{"formula": "zircon-type TmVO4", "xc": "r2SCAN", "magnitude of the O quadrupole coupling constant [MHz]": 1.20, "highest nuclear quadrupole resonance frequency of oxygen [MHz]": 0.329}
{"formula": "Nb6WIr intermetallic", "sg": "#38", "xc": "r2SCAN", "stiffness matrix element C11 [GPa]": 318, "stiffness matrix element C12 [GPa]": 146, "stiffness matrix element C13 [GPa]": 196, "stiffness matrix element C22 [GPa]": 365, "stiffness matrix element C23 [GPa]": 141, "stiffness matrix element C33 [GPa]": 325}
{"formula": "magnesium lanthanum manganese oxide (MgLa2MnO6)", "sg": "#148", "case": "(11-20) surface plane, 5.5-Å-thick slab", "xc": "r2SCAN", "magnetic moment per atom [Bohr magnetons per atom]": 0.30}
{"formula": "Y3RhIrPtZn3", "sg": "#174", "xc": "r2SCAN", "electronic DOS at the Fermi energy [per eV per atom]": 0.56}
{"formula": "Mn2NiPd6 intermetallic", "sg": "#69", "xc": "r2SCAN", "Mn 3d contribution to N(EF) in states per eV per Mn atom": 0.18, "Ni 3d contribution to N(EF) in states per eV per Ni atom": 1.48, "Pd 4d contribution to N(EF) in states per eV per Pd atom": 0.58}
{"formula": "Sc4AuAsSe2", "sg": "#10", "xc": "r2SCAN", "imaginary part of the dielectric constant due to interband transitions at 3 eV": 7.4, "imaginary part of the dielectric constant due to interband transitions at 5 eV": 8.7}
{"formula": "silver palladium tin fluoride (Ag2PdSnF8)", "sg": "#2", "case": "n-type conduction", "xc": "r²SCAN with spin–orbit coupling", "remark": "The undoped crystal's own electrons and holes change the coefficient by 10 μV/K or more up to 10¹⁸ per cm³ at 900 K, and the second set's often at heavier doping and lower temperature too. Those values hang on the gap, and on giving electrons and holes the same relaxation time. r2SCAN usually makes a gap too narrow. HSE06 gives these bands a gap of 2.94 eV", "absolute Seebeck coefficient S(T = 600 K) at doping level N = 1e+18 cm⁻³ [μV/K]": -770, "absolute Seebeck coefficient S(T = 600 K) at doping level N = 1e+19 cm⁻³ [μV/K]": -572, "absolute Seebeck coefficient S(T = 600 K) at doping level N = 1e+20 cm⁻³ [μV/K]": -373, "absolute Seebeck coefficient S(T = 600 K) at doping level N = 1e+21 cm⁻³ [μV/K]": -172}
{"formula": "Sr2SiS4", "sg": "#4", "measured": "Sr2SiS4 (monoclinic P21/m): band gap 4.35 eV (powder, diffuse reflectance)", "xc": "r²SCAN+rVV10", "calculated Eg^dir [eV]": 3.53}